Within r²SCAN, ferroelectric LiNbO3 in R3c is found to have an ω_max(Γ) without LO-TO splitting of 889 cm^-1, a dS/dΩ of the strongest Raman line within 700–1400 cm⁻¹ of 0.0 10⁻⁹ per cm and steradian and a total Raman scattering efficiency in the 700–1400 cm⁻¹ range (excluding LO modes) of 0.0 10⁻⁹ per cm and steradian. Measurements on LiNbO3 (R-3) find a highest zone-centre phonon of 738 cm⁻¹ (powder, Raman scattering).

Within r2SCAN+D4, Sb4Se3 in Pnma is found to have an ω_max(Γ) without LO-TO splitting of 222 cm^-1, a position of the strongest IR band of 209 cm^-1, a relative contribution of the strongest band to the total infrared intensity of 17 %, an IR intensity of the strongest mode of 98 km/mol per formula unit and a summed intensity of all IR-active modes per unit volume of 2.40 km/mol per Å³.